Computed values

hexagonal LuAuSi in P-6m2, #187 by DFT-r2SCAN -> volume per atom 19.1 Å³/atom [measured: volume 18.79 Å³/atom (diffraction)]
A15 trivanadium silicide by SCAN -> D(E) averaged from about 0.2 eV below to about 0.2 eV above EF 1.417 states/eV per atom
tetragonal ordered Sc0.5Al0.5N in P4/mmm, #123, uniaxial strain ε = +3.6% along [110] by DFT (LDA) -> volume per atom 9.9 Å³/atom
CaF2 in Fm-3m, at 2 GPa by PET-OMat-S (machine-learned potential) -> Tr(κL)/3 at 300 K 8.968 W m⁻¹ K⁻¹, average κL at 300 K (isotopically pure) 9.012 W m⁻¹ K⁻¹ [measured: CaF2 (fluorite, Fm-3m) at ambient pressure: thermal conductivity 9.7 W/(m K) (300 K)]
tetragonal TlPd2Te2 in I4/mmm, #139 by DFT-PBE -> calculated density 8.57 g/cm^3, decomposition energy (negative if stable) 73 meV atom⁻¹, cohesion energy 3.12 eV per atom, density of states at the Fermi level 0.62 per eV per atom
tetragonal Na2MgH4 in I4/mmm, #139, start: r²SCAN by GW (G₀W₀@r2SCAN) -> calculated band-gap energy 6.23 eV
molybdenum ditelluride, 2D sheet, 2L, θ = 180°, Te-over-hollow registry by DFT (LDA) -> bilayer E_bind per unit area 0.154 J m-2
Ho2MgZrAs4 in P4/mmm by a learned potential, quasi-harmonic to first order, on a structure that the potential relaxed and DFT didn't -> direction-averaged linear CTE at 300 K (MLIP) 11.3 ppm/°C, linear thermal expansivity α averaged over 300–1000 K with a machine-learned force field 11.7 ppm/°C, Grüneisen γ (300 K, ML potential) 1.66, thermal pressure coefficient αK_T at 300 K (MLIP) 2.96 MPa/K, linear thermal expansion coefficient along the a axis at 300 K from a machine-learning potential 11.7 ppm/°C, linear thermal expansion coefficient along the b axis at 300 K from a machine-learned potential 11.7 ppm/°C
triclinic BeSc(SH)3S in P1, #1 by r2SCAN+rVV10 -> calculated density 2.12 g/cm^3, cohesion energy 3.90 eV per atom
TlMoO3(IO3) in Pna21 by DFT-r2SCAN -> calculated density 5.95 g/cm^3, decomposition energy (negative if stable) 3 meV atom⁻¹, cohesion energy 4.13 eV per atom
CaNi2P2 in I4/mmm by DFT-r2SCAN -> lowest principal value of ρe-ph at 300 K from the r2SCAN functional 9.62 μΩ-cm, r2SCAN electrical resistivity anisotropy ratio (max/min) 1.91, Ziman resistivity ρe-ph at T = 77 K (r²SCAN) 1.79 μΩ-cm, phonon-limited (1/ρ)(dρ/dT) at T = 300 K from r2SCAN 0.38 % per K, Drude scattering time τ at 300 K 15.7 fs, r2SCAN plasma frequency 4.70 eV
tetragonal WRuN in P4/nmm, #129 by PET-OMat-S (machine-learned potential) -> formation enthalpy -0.13 eV per atom
cubic PtSbS in P2_13, #198 by DFT-r2SCAN -> calculated density 9.52 g/cm^3, decomposition energy (negative if stable) 29 meV atom⁻¹, cohesion energy 4.19 eV per atom, density of states at the Fermi level 0.42 per eV per atom
monoclinic cesium hexachlorotantalate in C2/c, #15 by DFT-r2SCAN -> calculated density 3.63 g/cm^3, decomposition energy (negative if stable) -84 meV atom⁻¹, cohesion energy 3.91 eV per atom
KCuTe in P4/nmm by DFT-PBEsol -> lowest optical-branch frequency at the BZ center (negative for an imaginary mode) -35.62 cm^-1
cubic Li2PdPb in F-43m, #216 by DFT-PBE -> calculated density 7.79 g/cm^3, decomposition energy (negative if stable) -63 meV atom⁻¹, cohesion energy 2.90 eV per atom, density of states at the Fermi level 0.36 per eV per atom
hexagonal Li2IrPt in P-6m2, #187 by phonons alone in PBEsol, at 300 K -> electronic mean free path ℓ at T = 300 K 14.4 nm
tetragonal TaNb2 in I4/mmm, #139 by MACE-MPA-0 (machine-learned potential) -> c11 228.1 GPa, c12 136.4 GPa, c13 136.3 GPa, c33 236.7 GPa, c44 -1.00 GPa
monoclinic CuAuSe4 in P2_1/m, #11 by DFT-r2SCAN -> net magnetic moment μ 0.00 μB/atom
hexagonal PbBe3O4 in P-62c, #190 by DFT-PBE -> volume per atom 10.6 Å³/atom
Li3CrH2O2 in I4/mmm, double counting: following, kelvin: 600 by PBEsol+DMFT at 600 K, paramagnetic -> energy gap from paramagnetic DMFT 2.2 eV, largest long-lived local moment along one axis in paramagnetic DMFT 3.0 μB, highest DMFT-calculated instantaneous local moment along the quantization axis 3.15 μB
monoclinic BiSbTe3 in P2_1/m, #11, 2D sheet, 2L by HSE06@PBE -> surface ionization energy 4.88 eV
Zr2Tc3Co in R-3m by DFT-r2SCAN (remark: the magnetic order is undecided) -> net magnetic moment μ 0.30 μB/atom
trigonal Cs8Hf4AsF21 in P321, #150 by DFT-r2SCAN -> calculated density 5.03 g/cm^3, decomposition energy (negative if stable) 37 meV atom⁻¹, cohesion energy 5.01 eV per atom
Zn(OH)2 in P21 by r2SCAN+rVV10 -> minimum principal strain per unit electric field along the polar axis -0.9 pC/N, largest squared coupling factor of the thickness-shear mode 11.9 %, maximum e31,f 0.47 C m⁻², max. harvester FoM e31,f²/ε 3.3 GPa
tetragonal Sc2InN3 in I4/mmm, #139 by DFT-PBEsol -> lowest optical-branch frequency at the BZ center (negative for an imaginary mode) 133.5 cm^-1, Tr(κL)/3 at 300 K 15.87 W m⁻¹ K⁻¹, 300 K lattice thermal conductivity (LTC) transverse to the c axis 18.51 W m⁻¹ K⁻¹, κph ∥ c at 300 K 10.61 W m⁻¹ K⁻¹, average κL at 300 K (isotopically pure) 15.89 W m⁻¹ K⁻¹
WC-type tantalum nitride, uniaxial strain ε = +1.5% along [1-100] by DFT-PBEsol -> average strain perpendicular to the loading direction -0.306 %
cubic K4Cl3F in Pm-3m, #221 by DFT (LDA) -> volume per atom 26.3 Å³/atom
monoclinic Na2BaSi2O6 in P2_1, #4 by an optimally tuned hybrid (PBE-based, with a spin-orbit correction) -> calculated optimally tuned hybrid-functional separation between the lowest direct gap and the fundamental gap 0.00 eV
Hf2TlC MAX phase by DFT-r2SCAN -> volume per atom 17.8 Å³/atom
tetragonal LuYZr2N4 in P4/mmm, #123 by DFT-r2SCAN -> formation enthalpy -1.96 eV per atom
monoclinic K2FeVO5 in C2, #5 by r2SCAN+U -> maximum local moment m_max 3.69 μB, Js 0.00 T, ferromagnetic stabilization energy relative to the lowest competing magnetic order -264 meV per magnetic atom